Co3Si in I4/mcm, (101) surface, 8.0 Å film by HSE06 => N(E) within ~0.2 eV of EF 0.186 states/eV per atom, spin polarization near EF 71.94 %, maximum site-projected spin moment 2.134 μB
C14H13ClN2PdS in P-1, triclinic by r2SCAN+rVV10 => energy above the ground-state hull 259 meV per atom, E_coh 4.91 eV atom⁻¹, ρ_calc 1.94 g cm⁻³
yttrium chromium sulfide YCrS3 in Pnma, orthorhombic, at 600 K by r²SCAN => percentage ratio of third-order to harmonic forces under classical thermal sampling 23, percent 4-phonon contribution to τ⁻¹ of heat-carrying phonons 24, percentage contribution of tunneling to thermal conductivity 25
Ti3NiZn2 in P4mm by r2SCAN+rVV10 => ρ_calc 6.35 g cm⁻³, decomposition energy ΔEd (compound minus competing phases) 43 meV per atom, E_coh 4.10 eV atom⁻¹, Fermi-level density of states 0.53 per eV per atom
rubidium yttrium neptunium sulfide Rb2Y2NpS6 in C2/m, monoclinic by r2SCAN+rVV10 => electron DOS effective mass 5.7 m_e, conduction band effective density of states Nc at 300 K 3.4e+20 cm^-3, energy difference from the first conduction band to the next with the same spin 0.00 eV, effective mass of holes 9.3 m_e, valence-band density-of-states effective mass 9.6 m_e, Nv at 300 K 7.4e+20 cm^-3
intermetallic Hf2V2Ru in I4/mmm, tetragonal by r²SCAN => logarithmic volume derivative of the magnetic moment 2.35, bulk modulus (K) 138 GPa
Bi3InSe6 in R3m by r2SCAN+SOC (remark: The undoped crystal's own electrons and holes change the coefficient by 10 μV/K or more up to 10¹⁸ per cm³ at 300 K, up to 10¹⁹ at 600 K and up to 10²⁰ at 900 K, and the second set's often at heavier doping and lower temperature too. Those values, of which some even have their sign reversed, hang on the gap, and on giving electrons and holes the same relaxation time. r2SCAN usually makes a gap too narrow. HSE06 gives these bands a gap of 0.29 eV) => a-axis Seebeck coefficient αa (undoped, T = 300 K) -188 μV/K, a-axis Seebeck coefficient αa (undoped, T = 600 K) -150 μV/K, a-axis Seebeck coefficient αa (undoped, T = 900 K) -128 μV/K
monoclinic FeAsO4 by r2SCAN+U => minimum As–O interatomic distance 1.67 Å, minimum Fe–O interatomic distance 1.88 Å
cubic ZrMo2(110) on hexagonal AlN(11-20) by r2SCAN+rVV10 (remark: this method failed a lab check: work of separation) => ideal work of separation 2.87 J m-2
ordered Nb3Ga0.5Al0.5 in Pm-3, cubic by r²SCAN => spectral reflectance R(λ) at 450 nm 54 %, spectral reflectance R(λ) at 550 nm 59 %, spectral reflectance R(λ) at 633 nm 60 %, spectral reflectance R(λ) at 650 nm 59 %
intermetallic Ti3NbZn2 in Cmmm, orthorhombic by r²SCAN => ρ × λ (worst axis) 20.9 ×10⁻¹⁶ Ω m², current spin polarization 3 %
MgO in Fm-3m, N on O's site next to interstitial H by PBE0 (remark: N_O–H_i(+4) may not be converged) => (+4/+1) defect level above the top of the valence band 0.43 eV
BaPd2Si in Pnma by r²SCAN => unscreened free-carrier plasma energy ħω_p 1.88 eV, lowest of the three principal unscreened plasma energies 1.49 eV, energy of the lowest plasmon mode 11.35 eV, negative of the ratio of the real to the imaginary part of the permittivity at 633 nm 0.16, solar energy absorption of an opaque layer 49 %, luminous transmittance T_lum for a 10 nm thin film 37 %
copper chromium selenide Cu2CrSe4 in I-42m, tetragonal, at 300 K by r2SCAN+rVV10 => percentage ratio of third-order to harmonic forces under classical thermal sampling 19, percent 4-phonon contribution to τ⁻¹ of heat-carrying phonons 11, percentage contribution of tunneling to thermal conductivity 2
Au(SeO3)Cl in P-1, interstitial H by r2SCAN+rVV10 with HSE06 band edges => no. of unpaired electrons for defect charge +1 0.00, no. of unpaired electrons for defect charge 0 1
Nb3AlC2 in P63/mmc by r²SCAN => logarithmic average phonon frequency ω_log in r2SCAN 33.4 meV, λL (clean limit, r2SCAN) 98 nm, ξ0 (clean limit, r2SCAN) 596 nm, electron–phonon coupling constant times mean square phonon energy in r2SCAN 912 meV²
calcium gold bromide CaAuBr4 in P21/c, monoclinic by r2SCAN+rVV10 => E_form -1.17 eV atom⁻¹
rhombohedral Mn5Al8 by r²SCAN => slope of ω(P) for the highest-energy phonon 6.8 cm-1/GPa, mode Grüneisen parameter of the highest-frequency phonon 1.46, lowest mode gamma of vibrations at 50 cm-1 or higher 1.24, bulk modulus of elasticity 86 GPa
intermetallic Nb3Ir2In3 in P-62m, hexagonal by r²SCAN => N(EF) with SOC 0.52 per eV per atom
a-(GeO2)0.328(SnO2)0.305(In2O3)0.13(ZnO)0.237 by r2SCAN+rVV10 (remark: a learned potential made the glass) => harmonic specific heat at 100 K 0.183 J/g·K, harmonic specific heat at 150 K 0.267 J/g·K, harmonic specific heat at 200 K 0.332 J/g·K, harmonic specific heat at 250 K 0.382 J/g·K, harmonic specific heat at 300 K 0.418 J/g·K, harmonic specific heat at 400 K 0.466 J/g·K
intermetallic La3Rh7Pd2 in R-3m, rhombohedral by r²SCAN => palladium electric field gradient (Vzz) -5.82 ×10²¹ V/m², electric field gradient asymmetry η at the palladium nucleus 0.00, absolute value of eQV_zz/h at the palladium nucleus 92.9 MHz, frequency of the uppermost Pd NQR line 27.9 MHz
EuAg5 in P6/mmm, (10-10) surface, ending in Ag over 2 Ag by r²SCAN => work function φ 4.13 eV
Mg2Al2S3Te2 in P-3m1 by HSE06+D3 => wavenumber of the lowest-lying optical phonon at the Brillouin zone centre (negative if imaginary) 29.98 cm-1
tungsten chromium boride WCrB2 in Amm2, orthorhombic by r²SCAN (remark: metallic, and in good metals electrons carry most of the heat) => bulk/shear modulus ratio 1.41, speed of sound (longitudinal) 7.13 km/s, sound velocity vT (shear mode) 4.30 km/s, mean sound velocity vm 4.76 km/s, Debye temperature 668 K, minimum lattice thermal conductivity κ_min 1.9 W m-1 K-1
SbSiSe3 in R-3, rhombohedral by r2SCAN+rVV10 => mn* parallel to the (001) plane 0.16 m_e, electron effective mass along the c axis 0.42 m_e
intermetallic Ru2NbAl in Fm-3m, cubic, free carriers (electrons) by HSE06+SOC => (S²σ/τ)_max at T = 300 K 5.3 ×10¹⁰ W/(m K² s), (S²σ/τ)_max at T = 600 K 15 ×10¹⁰ W/(m K² s), (S²σ/τ)_max at T = 900 K 28 ×10¹⁰ W/(m K² s)
rubidium thallium bromide Rb3Tl2Br9 in P-3m1, trigonal by r2SCAN+rVV10 => calculated smallest valence-to-conduction band separation at the same k-point 0.38 eV, calculated band gap including spin-orbit coupling 0.18 eV
SiSe2 in P21/c, -2% uniaxial strain along [010] by r²SCAN => volume per atom 26.6 Å3/atom; vs experimental value: unstrained SiSe2 (Ibam): volume 28.25 Å³/atom (diffraction)
yttrium scandium zirconium sulfide YSc2ZrS4 in P2/m, monoclinic by r²SCAN => mean net atomic charge of Y from Bader analysis 1.73 e, mean net atomic charge of Sc from Bader analysis 1.63 e, mean net atomic charge of Zr from Bader analysis 1.61 e, mean net atomic charge of S from Bader analysis -1.65 e
a-(Ta2O5)0.389(HfO2)0.611 by r2SCAN with HSE06's shift (remark: a learned potential made the glass) => calculated Tauc-plot optical bandgap 4.75 eV, optical constant n at 633 nm 2.100
titanium cobalt aluminum carbide Ti3CoAl2C in Fd-3m, cubic by r²SCAN => E_form -0.67 eV atom⁻¹
ordered Sn0.5Ge0.5S in P21/m, monoclinic by r2SCAN+rVV10 shifted to the HSE06 gap => calculated E_onset − Eg 0.49 eV, optical absorption edge at 10 μm⁻¹ (direct transitions only) 2.20 eV, direct absorption coefficient at 589 nm 7.8 per μm, ideal solar conversion efficiency of a 0.5 micron thick PV cell without phonon-assisted absorption 19.2 %